Formula	Space group	System	Theory	Remark	Result	measured
Sn<sub>3</sub>GeO<sub>5</sub>	P2<sub>1</sub>	-	DFT-r2SCAN	-	elastic stiffness constant C<sub>44</sub> 25.8 GPa; elastic stiffness constant C<sub>55</sub> 22.1 GPa; elastic stiffness constant C<sub>66</sub> 35.7 GPa; elastic stiffness constant C<sub>15</sub> 1.1 GPa; elastic stiffness constant C<sub>25</sub> -2.3 GPa; elastic stiffness constant C<sub>35</sub> -4.4 GPa	-
YMgGaS<sub>4</sub>	Imma	-	DFT-r2SCAN	-	E<sub>form</sub> -1.57 eV atom⁻¹	-
Fe<sub>5</sub>Ga<sub>3</sub>	I4/mmm	-	DFT-r2SCAN	-	E<sub>form</sub> -0.09 eV atom⁻¹	-
MnGa<sub>2</sub>AsO<sub>8</sub>	Cmmm	-	r2SCAN+U	-	plasma energy ħω_p 1.55 eV; square root of the mean-square Fermi velocity 1.61 ×10⁵ m/s; resistivity–mean free path product (ρλ) 34.8 ×10⁻¹⁶ Ω m²; plasma frequency along the direction where it is lowest 1.28 eV; ħω_p (max) 1.98 eV; product of resistivity and electron mean free path along the most favourable axis 22.2 ×10⁻¹⁶ Ω m²	-
red zinc diphosphide(101) surface	-	outermost layer ZnP, subsurface P, from the bulk band edges	DFT-r2SCAN	-	valence band maximum below the vacuum level 5.52 eV	-
TlPbPuBr<sub>6</sub>	P-31c	-	r2SCAN+rVV10 shifted to the HSE06 gap	-	direct absorption onset at α = 1 μm⁻¹ 4.56 eV; calculated absorption edge offset above E<sub>g</sub> 1.40 eV; direct absorption onset at α = 10 μm⁻¹ 5.51 eV; linear absorption coefficient (direct transitions, 589 nm) 0.00 per μm; photovoltaic efficiency limit of a 0.5 μm film from direct optical transitions 0.2 %	-
YbPdIn<sub>2</sub>(100) surface	Cmcm	outermost layer YbPdIn<sub>2</sub>, subsurface YbPdIn<sub>2</sub>	DFT-r2SCAN	-	E<sub>surf</sub> 1.06 J m-2	-
Y<sub>4</sub>HfAs<sub>5</sub>	I4/m	-	DFT-r2SCAN	-	E<sub>form</sub> -1.67 eV atom⁻¹	-
xenotime yttrium phosphate	I4<sub>1</sub>/amd	-	DFT-r2SCAN	-	frequency of the strongest IR mode 988 cm-1; I<sub>IR</sub> of the strongest band 2142 km/mol; ΣI_IR 4933 km/mol; highest infrared-active longitudinal optical mode frequency 1184 cm-1	-
Ge<sub>5</sub>Si<sub>3</sub>(100) surface	P-43m	-	DFT-r2SCAN	-	E<sub>surf</sub> 1.36 J m-2	-
half-Heusler MnNiSb	F-43m	-	HSE06, corrected for spin-orbit coupling	-	E<sub>form</sub> -0.44 eV atom⁻¹	-
TaRuCu<sub>2</sub>	I4/mmm	-	PET-MAD-S 1.6 (machine-learned potential)	-	E<sub>form</sub> -0.08 eV atom⁻¹	-
Cs<sub>3</sub>FeO<sub>4</sub>	Imm2	-	r2SCAN+U shifted to the HSE06 gap	-	n<sub>a</sub>(589 nm) 1.88; refractive index along the b axis at 589 nm 2.02; c-axis refractive index at 589 nm 1.87	-
ScNiSi	Pnma	-	DFT-r2SCAN	-	modulus of rigidity 78 GPa; Young's modulus of elasticity 199 GPa	-
GaAs<sub>0.25</sub>P<sub>0.75</sub>	P6<sub>3</sub>mc	disordered solid solution	DFT-HSE06	-	calculated energy gap including spin-orbit interaction 1.91 eV	GaP0.75As0.25 (alloy, F-43m): band gap 2.12 eV (300 K, indirect, single-crystal epitaxial film, optical measurement)
C<sub>15</sub>H<sub>13</sub>NO<sub>5</sub>	P1	-	r2SCAN+rVV10	-	E<sub>hull</sub> 308 meV per atom; cohesive energy 5.06 eV atom⁻¹; ρ<sub>calc</sub> 1.55 g/cm3	-
anatase titanium dioxide	I4<sub>1</sub>/amd	aluminum–yttrium defect pair (Al<sub>Ti</sub>–Y<sub>Ti</sub>)	DFT-HSE06	the host may rearrange around Al_Ti–Y_Ti(+1); a lower state of Al_Ti–Y_Ti(+1) may be missing	(+/0) charge transition level above the VBM 0.84 eV; (+/0) charge transition level below the CBM 2.81 eV	-
Tl2TiO3	Pnma	temperature: 300	Boltzmann equation in r2SCAN+U	-	isotropically averaged lattice contribution to the thermal conductivity at 300 K (DFT+U, r2SCAN functional) 1.00 W/m-K; lattice thermal conductivity along the least conductive direction at 300 K (BTE, r2SCAN+U) 0.56 W/m-K; lattice thermal conductivity anisotropy κ<sub>max</sub>/κ<sub>min</sub> at 300 K (r2SCAN+U, BTE) 3.26; mean relative phonon linewidth at 300 K (BTE, r2SCAN+U) 6.96 %; κ<sub>C</sub>/(κ<sub>P</sub> + κ<sub>C</sub>) at T = 300 K (r2SCAN+U phonon BTE) 25.09 %	-
DyRuAsO	P4/nmm	-	DFT-r2SCAN	-	mean atomic volume 16.2 A^3/atom	volume 16.20 Å³/atom (295 K, diffraction)
kesterite Ag<sub>2</sub>ZnSiS<sub>4</sub>	-	-	r2SCAN+D3(BJ)-ATM	doubtful: it includes the strain energy of another functional's geometry	E<sub>form</sub> -0.67 eV atom⁻¹	-
C<sub>26</sub>H<sub>32</sub>Cd<sub>2</sub>N<sub>6</sub>O<sub>12</sub>	P-1	-	r2SCAN+rVV10	-	E<sub>hull</sub> 146 meV per atom; cohesive energy 4.80 eV atom⁻¹; ρ<sub>calc</sub> 1.97 g/cm3	-
Y2Ru	I4/mcm	-	r2SCAN+DMFT at 600 K with a fixed double counting	-	magnetic-ion contribution to the states at the poorer edge of the DMFT gap (0 if there is no gap or a wide band sets it) 0.00 %	-
monoclinic HfO<sub>2</sub>(11-1)/Ag<sub>2</sub>GeS<sub>3</sub>(100) stack	-	-	r2SCAN+rVV10 with HSE06 band edges	-	VBM of HfO<sub>2</sub> relative to Ag<sub>2</sub>GeS<sub>3</sub> -1.93 eV; CBM of HfO<sub>2</sub> relative to Ag<sub>2</sub>GeS<sub>3</sub> 2.11 eV	-
CuMgF<sub>4</sub>	I4/mcm	-	DFT-HSE06	-	calculated minimum direct band gap 5.42 eV	-
CsGa2P5O16	Pc	-	r2SCAN shifted to the HSE06 gap	-	direct absorption onset at α = 1 μm⁻¹ 7.66 eV; calculated absorption edge offset above E<sub>g</sub> 0.94 eV; direct absorption onset at α = 10 μm⁻¹ 8.46 eV; linear absorption coefficient (direct transitions, 589 nm) 0.00 per μm; photovoltaic efficiency limit of a 0.5 μm film from direct optical transitions 0.0 %	-
ZnS	P42/mnm	-	DFT-r2SCAN	-	modulus of rigidity 22 GPa; Young's modulus of elasticity 61 GPa	ZnS (F-43m): Young's modulus 74.5 GPa (Cleartran); ZnS (β, F-43m): shear modulus 31.2 GPa
AgZnGa	I4mm	-	DFT-r2SCAN	-	interband ε<sub>2</sub> at 0.5 eV 56; interband ε<sub>2</sub> at 0.75 eV 57; interband ε<sub>2</sub> at 1 eV 46; interband ε<sub>2</sub> at 1.25 eV 36; interband ε<sub>2</sub> at 1.5 eV 25; interband ε<sub>2</sub> at 2 eV 21	-
MgTiRuRh	F-43m	-	DFT-r2SCAN	-	interband ε<sub>2</sub> at 3 eV 23; interband ε<sub>2</sub> at 5 eV 9.3	-
In<sub>2</sub>Ga<sub>2</sub>Te<sub>3</sub>Se<sub>3</sub>	Cm	-	HSE06+D3(BJ)	-	Γ-point frequency of the computational cell's topmost phonon branch 265.6 cm-1; ΔE<sub>mix</sub> vs. Cmc21 InGaSe<sub>3</sub> and Cmc21 InGaTe<sub>3</sub> 26.11 meV per atom	-
LiCdPdF<sub>6</sub>	P4<sub>2</sub>nm	-	r2SCAN shifted to the HSE06 gap	-	calculated absorption edge offset above E<sub>g</sub> 0.30 eV; direct absorption onset at α = 10 μm⁻¹ 4.59 eV; linear absorption coefficient (direct transitions, 589 nm) 0.00 per μm; photovoltaic efficiency limit of a 0.5 μm film from direct optical transitions 5.1 %	-
BaPuCl<sub>4</sub>	C2/c	-	r2SCAN+rVV10 shifted to the HSE06 gap	-	refractive index along the b axis at 589 nm 1.91; n(589 nm) for E ⊥ bc 1.94; c-axis refractive index at 589 nm 2.58	-
BaZnPF(101) surface	P4/nmm	-	DFT-r2SCAN	-	E<sub>surf</sub> 0.62 J m-2	-